Simulation summary

formula; symmetry; system; theory; remark; result; measured
TiMoC; I4̄m2, no. 119; lattice parameters set to VMoC values; r2SCAN meta-GGA; -; "density of states within about 0.2 eV of the Fermi energy 0.509 states/eV per atom; direction-averaged ωp 3.268 eV; bare in-plane plasma frequency ωp,ab 3.472 eV; free-carrier plasma energy in the c direction 2.817 eV; orientation-averaged ρλ product 15.54 10⁻¹⁶ Ω m²; ρ0λ within the basal plane 14.89 10⁻¹⁶ Ω m²"; -
Li2O; Fm-3m; -; rigid-ion Morse (force field); -; lowest Γ-point phonon frequency excluding acoustic modes (imaginary reported as negative) 487.4 cm-1; -
ZrIn3; I4/mmm; -; r2SCAN meta-GGA; -; r2SCAN square-wire resistivity ρ (w = 8 nm, T = 300 K) 34.8 uOhm cm; -
WSe2, doped with 10^20.7 cm⁻³ Nb, grown at 1100 °C with anion share 0.65 and 10^−4 bar of hydrogen, annealed at 675 °C; -; -; r²SCAN; -; "base-10 logarithm of the hole concentration per cm³ 20.70; acceptor transition level relative to the VBM 0.0823 eV; decimal logarithm of the solubility in atoms per cubic centimetre 21.08; supersaturation in energy terms -0.265 eV"; -
ScAuGe; P6₃mc, no. 186; -; revPBE; -; V/N 19 Å3/atom; volume = 18.34 Å³/atom (diffraction)
Mg₃Hf₄Al₆; P6/mmm, no. 191; -; r2SCAN meta-GGA; -; "density 6.30 g/cm³; decomposition energy (negative if stable) 166 meV/atom; atomization energy per atom 4.22 eV per atom; D(EF) 0.47 per eV per atom"; -
ZnSnF₆; R3̄, no. 148; -; r2SCAN meta-GGA; -; bulk elastic modulus 26 GPa; -
Zr₂TlC; P6₃/mmc, no. 194; -; r2SCAN meta-GGA; -; "density 8.93 g/cm³; atomization energy per atom 6.02 eV per atom; D(EF) 0.28 per eV per atom"; density = 9.17 g/cm³ (M2AX (211 MAX phase), theoretical density from lattice parameters)
Zr₂SnB₂; P6̄m2, no. 187; -; a learned potential, quasi-harmonic to first order, on a structure that the potential relaxed and DFT didn't; -; thermal expansion coefficient along the c axis at room temperature from a machine-learned potential 6.1 ppm/°C; -
(H₃O)KBeF₄; P3, no. 143; -; r²SCAN+rVV10; -; magnetization M 0.0 μB/atom; -
WMoC₂; P6̄m2, no. 187; -; r2SCAN meta-GGA; -; "ρ0λ within the basal plane 19.66 10⁻¹⁶ Ω m²; out-of-plane (c-axis) ρλ product 25.42 10⁻¹⁶ Ω m²"; -
In₂AsN; P4̄m2, no. 115; -; HSEsol; -; computed band gap 0.0 eV; -
NaPF₆; Fm3̄m, no. 225; -; r2SCAN meta-GGA; -; "G 11 GPa; Young modulus 29 GPa"; -
(112̄0)-oriented Ga₂Al₃As₅ surface; Cm, no. 8; 4.0 Å thick; DFT (PBEsol); -; γ_surf 0.6 J m⁻²; -
CrV2N3; R-3m; no spin; DFT (PBE); -; ΔHf -0.9 eV per atom; -
HfTaNbN3; I4mm; -; r2SCAN meta-GGA; -; V/N 11 Å3/atom; -
CeReFeB₆; Imm2, no. 44; -; r2SCAN meta-GGA; -; V/N 10 Å3/atom; -
monoclinic InSe; C2/m, no. 12; 2D sheet, 2-layer slab; PBE+D3(BJ); -; cleavage energy 0.5 J m⁻²; -
TaRu2Al; P4/mmm; -; DFT (PBEsol); -; ΔHf -0.7 eV per atom; -
LiScF₄; P2/c, no. 13; -; r2SCAN meta-GGA; -; "density 3.16 g/cm³; atomization energy per atom 5.40 eV per atom"; -
Mn5O8; R-3m; -; PBE+U; -; density 4.59 g/cm³; Mn5O8 (monoclinic, C2/m): density = 4.85 g/cm³ (293 K)
CsNa₂NbS₄; I4̄2m, no. 121; -; r²SCAN+rVV10; -; "density 2.88 g/cm³; decomposition energy (negative if stable) 29 meV/atom; atomization energy per atom 4.12 eV per atom"; -
RhSn2; Fm-3m; -; r2SCAN meta-GGA; -; V/N 21 Å3/atom; RhSn2 (I4/mcm): volume = 19.37 Å³/atom (diffraction)
Hf₄ZrN₅; I4/mmm, no. 139; -; vdW-DF; -; computed band gap 0.0 eV; -
Pt₄Pb₂Si; I4/mmm, no. 139; -; r2SCAN meta-GGA; -; "density 13.83 g/cm³; decomposition energy (negative if stable) 58 meV/atom; atomization energy per atom 5.17 eV per atom; D(EF) 0.44 per eV per atom"; -
Si2OBr2; C2/m; -; r²SCAN+D4; -; ΔHf -1.2 eV per atom; -
Ca₃PbS₄; Pm3̄m, no. 221; -; PET-OMAD-S (machine-learned potential); -; "polycrystalline transverse sound velocity 2.927 km s⁻¹; θD^el 338.5 K"; -
Si₃AsP₂; P6̄2m, no. 189; -; r²SCAN+rVV10; -; ΔHf -0.1 eV per atom; -
antifluorite Na2Se; Fm-3m; +3% biaxial strain in the (001) plane; DFT (PBEsol); -; computed band gap 1.8 eV; -
AlBN₂; P4̄m2, no. 115; -; HSE06@PBE; -; computed band gap 4.4 eV; -
YNi₂ScO₆; R3, no. 146; -; r2SCAN meta-GGA; -; magnetization M 0.2 μB/atom; -
NaCl-type YSe; -; +2% (001) biaxial strain; DFT (PBEsol); doubtful; "phonon-limited in-plane resistivity ρab at room temperature 47.34 uOhm cm; c-axis ρe-ph at room temperature 32.59 uOhm cm; electron-phonon coupling strength λ 1.047; electronic mean free path at room temperature 2.804 nm"; -